CeGa₂ (space group P6/mmm, hexagonal) by vdW-DF2 -> density of states within about 0.2 eV of the Fermi energy 1.734 states/eV per atom, mean Fermi velocity ⟨v_F⟩ 1.202 10⁵ m/s, spin polarization P close to the Fermi level 64.73 %, highest spin magnetic moment among all atomic sites 0.720 Bohr magnetons
ZnS(110)–Pt interface by r2SCAN with HSE06 band edges (remark: this method failed a lab check: a barrier's change between two contacts on one III–V crystal; this method failed a lab check: a barrier's change between two nitrides or other such compounds on Si or Ge) -> n-type Schottky barrier height 1.50 eV, p-type Schottky barrier height 1.86 eV [experiment: Pt on ZnS: Schottky barrier for electrons = 1.84 eV (300 K)]
PmPo (space group Fm-3m) by r2SCAN+rVV10 -> Im ε_inter at ħω = 0.5 eV 6.2, Im ε_inter at ħω = 0.75 eV 3.7, Im ε_inter at ħω = 1 eV 3.3, Im ε_inter at ħω = 1.25 eV 3.0, Im ε_inter at ħω = 1.5 eV 2.8, Im ε_inter at ħω = 2 eV 2.9
Ir₂NbTi₃ (space group Cmmm, orthorhombic) by r²SCAN -> average volume per atom 15.4 Å³/atom
La₃O₆Sn (space group Cmc2₁, orthorhombic) by r²SCAN -> total DOS at the Fermi energy calculated with SOC 0.08 per eV per atom
TiAl7 (space group P2/m) by r²SCAN -> electron-phonon resistivity at 300 K 12.7 μΩ·cm
KScTi2O6 (space group C2/c), Cd substituting for Sc, 1 in 4 by r2SCAN0 -> calculated largest energy gap near the Fermi level 4.489 eV, calculated E_LUMO − E_HOMO 0.963 eV, total spin moment per cell 1 Bohr magnetons, highest spin magnetic moment among all atomic sites 0.329 Bohr magnetons
Ba₂Ge (space group Pnma, orthorhombic) by r²SCAN -> D_calc 4.92 g cm⁻³, energy above the convex hull of competing phases -66 meV/atom, cohesion energy 3.29 eV/atom
Cl₉Cs₃Na₂U (space group P3̄m1, trigonal) by r2SCAN+U -> average net Bader charge per Cs atom 0.89 e, average net Bader charge per Na atom 0.88 e, average net Bader charge per U atom 2.43 e, average net Bader charge per Cl atom -0.76 e
O₈Pa₃Pu (space group Pm3̄m, cubic) by r2SCAN+U -> avg. Bader vol. (Pa) 15.9 Å³, avg. Bader vol. (Pu) 16.8 Å³, avg. Bader vol. (O) 12.3 Å³
FeMoO₇V (space group P1̄, triclinic) by r2SCAN+U -> hole effective mass at 5° from the normal to the ac plane 5.9 mₑ, effective mass of holes at 12° to the a-axis 21 mₑ
C6H12O14P2Zn (space group P-1) by r2SCAN+rVV10 -> average volume per atom 9.0 Å³/atom [experiment: volume = 9.52 Å³/atom (diffraction)]
C₂H₉N₄Te₄P (space group Cc, monoclinic) by HSE06+D3(BJ) -> calculated energy gap 1.94 eV
CmZn₃As₃ (space group R3̄, rhombohedral) by r²SCAN -> electron DOS effective mass 0.65 mₑ, conduction-band effective DOS at 300 K 1.3e+19 per cm³, E(next same-spin CB) − E(lowest CB) 0.06 eV, hole effective mass m_h* 0.45 mₑ, hole DOS mass m_dh 0.73 mₑ, effective density of states in the valence band at 300 K 1.6e+19 per cm³
CsMgNaO₂ (space group C2/c, monoclinic) by r²SCAN -> heat of formation -1.91 eV/atom
NaCl(001)/Au(111) interface by r2SCAN+rVV10 -> interfacial separation 3.18 Å